{"compound": "Mg₂SiO₄", "space_group": "No. 122", "system": "at 3 GPa", "method": "r2SCAN+D3(BJ)-ATM", "volume [Å³ per atom]": 10.5, "measured": "Mg2SiO4 (Pnma) at ambient pressure: volume 10.36 Å³/atom (295 K, diffraction)"}
{"compound": "Ba4Hf3PbO12", "space_group": "P4/mmm", "method": "r2SCAN", "volume [Å³ per atom]": 14.8}
{"compound": "In₄AuNi", "space_group": "No. 123", "method": "TM", "volume [Å³ per atom]": 21.0}
{"compound": "W₃Nb₂HfMgLi₂O₁₈", "space_group": "No. 143", "method": "HSE06", "volume [Å³ per atom]": 11.9}
{"compound": "Lu4Se3O4", "space_group": "Amm2", "method": "MACE-MPA-0 (machine-learned potential)", "volume [Å³ per atom]": 17.0}
{"compound": "Ga₂Zn₃Se₆", "space_group": "No. 146", "system": "[0001] axis strained uniaxially by +2%", "method": "PBEsol", "volume [Å³ per atom]": 23.6}
{"compound": "YbB₆", "space_group": "No. 221", "method": "RPBE", "volume [Å³ per atom]": 10.3}
{"compound": "BSe", "space_group": "No. 12", "method": "HSE06", "volume [Å³ per atom]": 19.4}
{"compound": "In₄BAs₅", "space_group": "No. 44", "method": "r2SCAN", "volume [Å³ per atom]": 25.1}
{"compound": "Cu₅Fe₄", "space_group": "No. 139", "method": "HSE06", "remark": "doubtful: it relaxed to a cell whose proportions differ from the given one's by over 8%", "volume [Å³ per atom]": 12.5}
{"compound": "ZnTa₅", "space_group": "No. 189", "method": "HSE06", "volume [Å³ per atom]": 17.9}
{"compound": "LaSeI", "space_group": "No. 166", "method": "r2SCAN", "volume [Å³ per atom]": 39.2}